DFT results

When AuCu3-type In$_{3}$Y ((001) plane strained biaxially by -4.5%) is calculated with GGA-PBEsol, the intrinsic resistivity at 300 K is 12 μΩ cm. As measured, unstrained In3Y (Pm-3m) has a resistivity of 8 μΩ cm (single crystal, 295 K, four-wire resistance).

When TcRh2 (P-3m1) is calculated with GGA-PBEsol, the intrinsic resistivity at 300 K is 9 μΩ cm.

When beta-brass (CuZn) (Pm-3m) (at 8 GPa) is calculated with r²SCAN, the intrinsic resistivity at 300 K is 3 μΩ cm. Experimentally, CuZn (β, Pm-3m) at ambient pressure has a resistivity of 4 μΩ cm (298 K, ordered, approximate, read from composition curve).

When AuLaSiH (P3m1) is calculated with r²SCAN, the intrinsic resistivity at 300 K is 56 μΩ cm.

When sodium (P6$_{3}$/mmc) is calculated with r²SCAN, the intrinsic resistivity at 300 K is 3 μΩ cm. In the lab, Na (Im-3m) shows a resistivity of 4.69 μΩ cm (298 K, conductivity).

When Al$_{3}$Pt$_{2}$ (P$\bar{3}$m1) ([0001] axis strained uniaxially by +0.5%) is calculated with GGA-PBEsol, the intrinsic resistivity at 300 K is 6 μΩ cm.

We ran GGA-PBEsol on AuPd2AgSn2 (P-3m1) and found that its intrinsic resistivity at 300 K is 23 μΩ cm.

When C54 titanium disilicide ([010] axis strained uniaxially by +0.75%) is calculated with GGA-PBEsol, the intrinsic resistivity at 300 K is 11 μΩ cm. Experiment gives unstrained TiSi2 (C54, Fddd) a resistivity of 15 μΩ cm (approximate).

We ran r²SCAN on CrB-type AlHf (Cmcm) and found that its intrinsic resistivity at 300 K is 25 μΩ cm.

When niobium (P = 15 GPa) is calculated with GGA-PBEsol (remark: doubtful), the intrinsic resistivity at 300 K is 14 μΩ cm. As measured, Nb (bcc, Im-3m) at ambient pressure has a resistivity of 12.5 μΩ cm (273 K).

When HoZn (Pm-3m) is calculated with r²SCAN, the intrinsic resistivity at 300 K is 45 μΩ cm.

When hcp magnesium (P6$_{3}$/mmc) ((0001) plane strained biaxially by +3%) is calculated with GGA-PBEsol, the intrinsic resistivity at 300 K is 4 μΩ cm. As measured, unstrained Mg (P63/mmc) has a resistivity of 4.45 μΩ cm (99% purity).

When hexagonal niobium diboride is calculated with GGA-PBEsol, the intrinsic resistivity at 300 K is 9 μΩ cm. In the lab, it shows a resistivity of 32 μΩ cm (AlB2 type, 298 K).

When Al$_{2}$W$_{3}$Ti$_{3}$ (R32) is calculated with GGA-PBEsol (remark: doubtful), the intrinsic resistivity at 300 K is 164 μΩ cm.

We ran r²SCAN on RhLi$_{2}$H$_{2}$ (I4/mmm) and found that its intrinsic resistivity at 300 K is 11 μΩ cm.

We ran r²SCAN on Be$_{6}$Sc$_{2}$LiP$_{6}$ (P$\bar{3}$1m) and found that its intrinsic resistivity at 300 K is 27 μΩ cm.

We ran GGA-PBEsol on MoVTaC$_{2}$ (R3m) and found that its intrinsic resistivity at 300 K is 31 μΩ cm.

We ran r²SCAN on Pd$_{2}$CaKH$_{4}$ (P4/mmm) and found that its intrinsic resistivity at 300 K is 6 μΩ cm.

When hcp scandium (under uniaxial strain of -4.5% in the [0001] direction, other dimensions fixed) is calculated with GGA-PBEsol, the intrinsic resistivity at 300 K is 34 μΩ cm. Experimentally, unstrained Sc (α, P63/mmc) has a resistivity of 56.2 μΩ cm (298 K).

We ran r²SCAN on GaPtTh (P$\bar{6}$2m) and found that its intrinsic resistivity at 300 K is 44 μΩ cm.

When Pt$_{2}$YSrSb$_{2}$ (P$\bar{3}$m1) is calculated with r²SCAN, the intrinsic resistivity at 300 K is 34 μΩ cm.

We ran r²SCAN on cubic Laves phase Ir$_{2}$Y and found that its intrinsic resistivity at 300 K is 74 μΩ cm.

We ran r²SCAN on rock-salt ScP (Fm-3m) and found that its intrinsic resistivity at 300 K is 15 μΩ cm.

When Heusler Ni$_{2}$LiGe is calculated with GGA-PBEsol, the intrinsic resistivity at 300 K is 9 μΩ cm.

We ran GGA-PBEsol on Al$_{2}$Rh$_{3}$Mg$_{2}$ (I4/mmm) and found that its intrinsic resistivity at 300 K is 3 μΩ cm.

We ran GGA-PBEsol on Nb$_{3}$VN$_{4}$ (P$\bar{6}$m2) (remark: doubtful) and found that its intrinsic resistivity at 300 K is 32 μΩ cm.

When AgPd$_{3}$Li$_{2}$ (P$\bar{3}$m1) is calculated with r²SCAN, the intrinsic resistivity at 300 K is 4 μΩ cm.

When molybdenum (sheared by +4.5% between the [110] and [001] axes) is calculated with GGA-PBEsol, the intrinsic resistivity at 300 K is 5 μΩ cm. When unstrained Mo (Im-3m) is measured, the resistivity is 5.2 μΩ cm (bulk).

We ran r²SCAN on CsCl-type CuY and found that its intrinsic resistivity at 300 K is 19 μΩ cm.

When aluminum ((001) plane strained biaxially by +0.75%) is calculated with GGA-PBEsol (remark: doubtful: the k-mesh, or the interpolation on it, may be too coarse), the intrinsic resistivity at 300 K is 2 μΩ cm. In experiments on unstrained Al (fcc, Fm-3m), the resistivity is 2.67 μΩ cm (293 K).

We ran GGA-PBEsol on Nb2Cd (Fmmm) and found that its intrinsic resistivity at 300 K is 21 μΩ cm.

We ran r²SCAN on anti-CdI2-type Ti2O (P-3m1) and found that its intrinsic resistivity at 300 K is 19 μΩ cm.